Simulation summary

Crystal & Space group & System & experimental value & Theory & Remark & Result \\
\hline
Ag₃HfF₇ & Cm & +1.2% [100] uniaxial strain & - & SevenNet-0 (machine-learned potential) & - & atomic volume 15.7 Å³/atom \\
CaCrTeO₆ & P-31c & - & - & r²SCAN & - & Vzz(Ca) 1.57 ×10²¹ V/m²; EFG asymmetry (Ca) 0.80; Ca quadrupolar coupling constant CQ (absolute value) 1.55 MHz; highest pure quadrupole resonance frequency of calcium 0.309 MHz; Vzz(Cr) -8.23 ×10²¹ V/m²; EFG asymmetry (Cr) 0.06 \\
WMo₂S₂Se₄ & Cm & - & - & HSE06+D3(BJ) & doubtful: it includes the strain energy of another functional's geometry & E_f -0.81 eV/atom \\
lisiguangite (BiCuPtS₃) & - & holes & - & r2SCAN with spin–orbit coupling & The undoped crystal's own electrons and holes change the coefficient by 10 μV/K or more up to 10¹⁹ per cm³ at 600 K and up to 10²⁰ at 900 K, and the second set's often at heavier doping and lower temperature too. Those values, of which some even have their sign reversed, hang on the gap, and on giving electrons and holes the same relaxation time. r2SCAN usually makes a gap too narrow & (PF/τ)_max (300 K) 11 ×10¹⁰ W/(m K² s); (PF/τ)_max (600 K) 23 ×10¹⁰ W/(m K² s); (PF/τ)_max (900 K) 26 ×10¹⁰ W/(m K² s) \\
AgCd₂GaTe₄ & I-42m & - & - & HSE06 & - & calculated smallest valence-to-conduction band gap at the same k-point 1.397 eV \\
MoTe₂O₇ & P2₁/c & - & - & HSE06 & - & calculated direct gap Eg^dir 4.10 eV; calculated fundamental gap including spin–orbit effects 4.02 eV \\
Pb₂Si₅C₅Sn₂ & R3m & - & - & rMS-RPBEl & - & calculated VBM–CBM gap 0.00 eV \\
SnO₂(100) covered by SrRuO₃(100) & - & - & - & r2SCAN+rVV10 & this method failed a lab check: work of separation & W_sep 2.16 J m⁻² \\
LaLu₂O₃N & Pnma & - & - & r²SCAN & - & atomic volume 14.1 Å³/atom \\
TiMnCo₂Pt₂Al₂ & P-4m2 & - & - & r²SCAN & - & abs. cross section per particle volume (small sphere in water, 400–700 nm) 9.2 μm²/μm³; abs. cross section per particle volume (small sphere in water, 700–1350 nm) 3.8 μm²/μm³ \\
(NH4)2Cu(PO3F)2·2H2O & C2/m & - & - & r2SCAN+rVV10 & has imaginary modes & minimum phonon frequency (negative if imaginary) -142 cm^-1; frequency of the highest phonon mode 3618 cm^-1; maximum ωLO(Γ) 3614 cm^-1 \\
chalcopyrite ZnSnAs2 & I-42d & - & band gap = 0.7 eV (polycrystal, thermal gap from Arrhenius slope of high-temperature conductivity) & HSE06 & - & calculated VBM–CBM gap 0.67 eV \\
Ga₂S₂Te & I4₁md & - & - & r2SCAN+D3(BJ) & - & relative permittivity εr (electronic contribution, averaged over directions) 5.832; long-wavelength refractive index n∞ averaged over polarisation directions 2.415; birefringence (ne − no) -0.082 \\
AgBi₂IrO₈ & Cmmm & - & - & HSE06 & - & size of the largest magnetic moment inside any iridium atomic sphere 0.84 μB; size of the largest magnetic moment inside any oxygen atomic sphere 0.13 μB \\
monoclinic ZrO₂ & P2₁/c & complex formed by a Mg-on-Zr substitution and an O vacancy & - & HSE06 & the host may rearrange around Mg_Zr–v_O(+2) & metastable (+/2+) thermodynamic transition level above the valence band edge 1.36 eV; metastable (+/2+) thermodynamic transition level below the conduction band edge 3.84 eV \\
Li₂Nb₄O₁₁ & C2/m & holes & - & r2SCAN with spin–orbit coupling & The holes are so heavy that they may hop rather than move in bands, which the calculation assumes & (PF/τ)_max (300 K) 13 ×10¹⁰ W/(m K² s); (PF/τ)_max (600 K) 15 ×10¹⁰ W/(m K² s); (PF/τ)_max (900 K) 15 ×10¹⁰ W/(m K² s) \\
K₂CdSnS₄ & I-4 & under 2 GPa pressure & - & r²SCAN & - & softest optical mode frequency at q = 0 (negative if unstable) 57.06 cm^-1; relative permittivity εr (electronic contribution, averaged over directions) 4.379; long-wavelength refractive index n∞ averaged over polarisation directions 2.093; birefringence (ne − no) -0.124 \\
D024 TiPd3 & P63/mmc & - & TiPd3 (Pm-3m): volume = 13.94 Å³/atom (diffraction) & B3LYP & - & atomic volume 15.4 Å³/atom \\
Bi₂OSe₂ & P4/nmm & - & - & vdW-DF3-opt2 & - & atomic volume 24.2 Å³/atom \\
CaMnIn2Cl6 & R-3 & - & - & r2SCAN+U+rVV10 & - & DOS effective mass md* of the conduction band 1.2 mₑ; effective density of states for electrons at T = 300 K 3.4e+19 cm⁻³; separation between the lowest conduction band and the next one of the same spin 0.19 eV; hole effective mass 2.1 mₑ; density of states effective mass of holes 7.1 mₑ; effective valence band density of states (300 K) 4.8e+20 cm⁻³ \\
RuIr & Pmma & - & - & r²SCAN & - & atomic volume 13.8 Å³/atom \\
MgCN₂ & R-3m & -3% uniaxial deformation along [11-20], cell otherwise fixed & - & HSE06 & - & calculated VBM–CBM gap 4.86 eV \\
tetragonal FeCr₂O₄ & - & 300 K & - & r2SCAN+U & - & cubic force at classical thermal amplitudes (% of harmonic) 15; % of heat-carrying phonon scattering from 4ph processes 9; wave-like tunneling share of κL in percent 3 \\
SrSiP₂ & I-42d & - & - & r²SCAN & signs depend on the cell's orientation & piezoelectric stress coefficient e14 0.35 C/m2; piezoelectric stress coefficient e36 1.65 C/m2 \\
AgMgCrF6 & P-31c & - & - & r2SCAN+U & - & DOS effective mass md* of the conduction band 11 mₑ; effective density of states for electrons at T = 300 K 9.3e+20 cm⁻³; separation between the lowest conduction band and the next one of the same spin 0.00 eV; exchange splitting between the conduction band minima of the two spin channels 0.40 eV; hole effective mass 10 mₑ; density of states effective mass of holes 13 mₑ \\
La₂CoGeO₆ & P2₁/c & - & - & r2SCAN+U and HSE06 & - & highest polar LO phonon frequency 667 cm^-1 \\
BaMnZnP & P4/nmm & - & - & r2SCAN with spin–orbit coupling & - & magnetic anisotropy energy density 0.22 MJ/m³; magnetic anisotropy energy (MAE) 0.13 meV per magnetic atom \\
CaAg₂ & Imma & - & - & r²SCAN & - & ħω_p,a 5.9 eV; ħω_p,b 4.8 eV; plasma energy along the c axis 5.1 eV \\
ordered Mg₀.₅Cd₀.₅Zr & P4mm & - & - & r²SCAN & - & E_f -0.10 eV/atom \\
KLiLaTe₄ & P4/nmm & - & - & r2SCAN+rVV10 & - & spectral reflectance R(λ) at 450 nm 20 %; spectral reflectance R(λ) at 550 nm 18 %; spectral reflectance R(λ) at 633 nm 53 %; spectral reflectance R(λ) at 650 nm 54 % \\
Ti2RhNi & P4/mmm & on the lattice of Sc2RhNi & - & r²SCAN & - & electronic DOS in a window of about ±0.2 eV centered on the Fermi energy 1.471 states/eV per atom; mean magnitude of the group velocity on the Fermi surface 2.582 10⁵ m/s \\
Fe2NbTe3 & P21/m & - & - & r2SCAN+rVV10 & - & net magnetic moment of the monolayer 4.78 μB per formula unit; monolayer thickness t (top to bottom atomic plane) 3.97 Å; relaxation strain of the exfoliated layer 0.0 %; basal spacing of the crystal 7.11 Å; shortest interlayer contact 3.90 Å \\